Compound; Symmetry; Case; Method; Remark; Result; experiment
Ba2TeO5; P4/mmm; -; a calculation of effective masses (r²SCAN on HSE06's structure, without spin-orbit coupling); -; "⟨m_h*⟩ 2.52 m_0; conduction-band density of states effective mass 0.49 m_0; effective electron mass m_n* in the direction of lowest mass 0.46 m_0; largest principal value of the conduction-band effective mass tensor 0.56 m_0; energy separation to the next conduction band at the CBM 1.87 eV; hole density-of-states effective mass 3.28 m_0"; -
Be6Cr2Sc; R-3m; -; r²SCAN; -; "maximum atomic magnetic moment μ_max 3.05 Bohr magnetons; magnetic polarization J 0.00 T; magnitude of the spin polarisation of the Fermi-level density of states 0.0 %"; -
MgCl2; Pnnm; -; GGA-PBEsol; -; static k value 7.9; -
KNa2Ag3P2; R-3m; temperature: 300; Boltzmann equation in PET-MAD (on a structure that the potential relaxed and DFT didn't); -; "orientationally averaged κ_ph at T = 300 K from the BTE with MLIP force constants 0.90 W/(m K); κ_ph at 300 K along the most thermally conductive direction, from the BTE using a machine learning potential (MLP) 0.90 W/(m K); min. principal κ_L (300 K, BTE, MLIP) 0.80 W/(m K); ratio of largest to smallest principal lattice thermal conductivity at 300 K from the phonon Boltzmann equation with a machine-learnt potential 1.21; Tr(κ_L)/3 of the isotope-pure crystal at 300 K from the phonon Boltzmann equation with an ML interatomic potential 0.90 W/(m K); phonon ⟨Γ/ω⟩ at 300 K (MLIP, BTE) 4.9 %"; -
Pd2SbI2; R3m; -; PBEsol with the coupling to phonons; -; Sommerfeld coefficient 6.91 mJ/(mol K²); -
CrSiTe3; R-3; -; rVV10; -; max. atomic spin moment m_s 3.004 Bohr magnetons; ordered moment = 2.86 μB (layered rhombohedral, single crystal, for Cr, 2 K, dc magnetization)
Mg2Ho3P4; R-3m; -; r²SCAN; -; average volume per atom 21.1 Å^3/atom; -
Mg2BaSb2; P-3m1; at 4.5 GPa; AM05; -; directional harmonic mean hole mass ⟨1/m_h*⟩⁻¹ 0.231 m_0; -
V; Im-3m; -; DFT-LDA; -; DOS near E_F (about ±0.4 eV) 1.511 states/eV per atom; -
hcp Ru; -; at 3 GPa; EAM (force field); without LO-TO splitting; maximum zone-center phonon frequency (no LO-TO splitting) 314 cm^-1; -
Al3AsP2; Cmc21; -; HSE; -; theoretical energy band gap 2.57 eV; -
BaRbSb; P63/mmc; -; HSE; -; theoretical energy band gap 0.87 eV; -
CsCl-type CsAu; Pm-3m; -; GGA-PBE; -; heat of formation -0.32 eV per atom; -
Al2BiLaO6; P-3m1; -; SevenNet-0 (machine-learned potential); -; softest optical mode frequency at q = 0 (negative if unstable) 70.47 cm^-1; -
Ir3NiRe2; P-62m; -; r²SCAN; -; "mass density 20.34 g/cm³; cohesive energy of the solid 6.99 eV per atom; D(E_F) 0.86 per eV per atom"; -
Al2RhNi; P4/mmm; -; BLYP; -; heat of formation -0.84 eV per atom; -
Ta-doped WS2 (10^20 cm⁻³) grown at 900 °C with an anion share of 0; -; -; r²SCAN; -; "log₁₀ of the valence-band hole concentration in cm⁻³ 20.00; acceptor ionization energy E_A 0.110 eV; supersaturation of the dopant -0.404 eV"; -
GaSbAl2N2As2; P3m1; 1/1 SL; MS2; -; DOS near E_F (about ±0.4 eV) 0.126 states/eV per atom; -
Bi7Se9Br3; P3; -; r²SCAN+rVV10; -; "mass density 6.82 g/cm³; decomposition energy (negative if stable) 57 meV per atom; cohesive energy of the solid 2.93 eV per atom"; -
HgGeF6; R-3; -; HSE; -; theoretical energy band gap 4.91 eV; -
B2 CuSc; -; compare: mixture; PBEsol against the same mixture; -; formation energy with respect to competing phases (PBEsol) -34 meV per atom; -
ordered AlP0.5As0.5; P3m1; -; r²SCAN; -; average volume per atom 21.7 Å^3/atom; -
NiRuSi4; P4/mmm; -; GGA-PBEsol; -; bulk modulus 170 GPa; -
AuPd2Mg3H3; Pmmm; -; r²SCAN; -; r2SCAN (∂p/∂T)_V at 300 K 5.93 MPa/K; -